First-principles data

formula  symmetry  system  experimental value  functional  remark  volume [Å3/atom]
triclinic C18H16O4  P-1, #2  -  -  r²SCAN+rVV10  -  9
tetragonal Pt2IrFe5  I4/mmm, #139  -  -  r2SCAN  -  13
monoclinic Al5Ru2Ti  Cm, #8  -  -  r²SCAN+rVV10  -  15
tetragonal ZrTe  I4_1md, #109  -  ZrTe (P-6m2): volume = 23.68 Å³/atom (diffraction)  r2SCAN  -  24
tetragonal MnNb4Ta3  P4/mmm, #123  -  -  r2SCAN  -  17
orthorhombic WLa4Se2S  Fmmm, #69  -  -  r2SCAN  -  28
Zn15PdTe15  Pmm2  -  -  r2SCAN  -  28
trigonal Nb3TeI3Cl4  P3m1, #156  -  -  r²SCAN+rVV10  -  28
monoclinic PuRh2Li3S6  C2/m, #12  -  -  r2SCAN  -  17
Rh2CoSe6  C2/m  -  -  PET-OMat-S (machine-learned potential)  -  19
orthorhombic FeSr2O3H  Immm, #71  -  -  r2SCAN  -  13
tetragonal AlGaCdTe4  I-4, #82  -  -  r²SCAN+rVV10  -  32
rhombohedral AlB6As7  R3, #146  -  -  PET-OMat-S (machine-learned potential)  -  15
Ba4ZnCd  P2/m  -  -  SG4  -  42
trigonal Nb2SrBa3O9  P-3m1, #164  +2% strain applied along the [11-20] axis  unstrained Nb2SrBa3O9 (P63/mmc): volume = 16.33 Å³/atom (diffraction)  MACE-MPA-0 (machine-learned potential)  -  17
cubic AlIn3O  Pm-3m, #221  -  -  MACE-MPA-0 (machine-learned potential)  -  21
orthorhombic ZrOF2  Pnna, #52  -  -  r2SCAN  -  18
tetragonal Al3RuMn2  P4/mmm, #123  -  -  HSE06  doubtful  15
orthorhombic AlAgCu4Co2  Pmm2, #25  -  -  EAM (force field)  -  13
orthorhombic Tl2BF8  C222, #21  -  -  r2SCAN  -  15
tetragonal Lu2Ba2O5  P4/mmm, #123  -  -  HSE06  -  17
orthorhombic Au6Ca5  Immm, #71  -  -  r2SCAN  -  26
vacancy-ordered double perovskite Cs2TeBr6  Fm-3m, #225  -  volume = 35.71 Å³/atom (diffraction)  vdW-DF3-opt2  -  35
rhombohedral ordered Hg0.25Zn0.75Se0.5Te0.5  R3m, #160  -1% strain applied along the [1-100] axis  -  MACE-MPA-0 (machine-learned potential)  -  28
trigonal Al2Zn2MgSr  P-3m1, #164  -  -  r2SCAN  -  21
orthorhombic CoFrO2  Cmcm, #63  -  -  r²SCAN+U  -  23
tetragonal SnLaMg  I4/mmm, #139  -  -  SevenNet-0 (machine-learned potential)  -  29
trigonal SnCa2Br6  P-31m, #162  -  -  r²SCAN+rVV10  -  33
cubic Sr4As2Te  Fd-3m, #227  -  -  r²SCAN+rVV10  -  41
tetragonal Mn4YLaSi4  P4/mmm, #123  -  -  PBE  -  16
FeRhPt4  Amm2  -  -  HISS  doubtful  15
tetragonal GaCuZr4  P4/mcc, #124  -  -  r2SCAN  -  20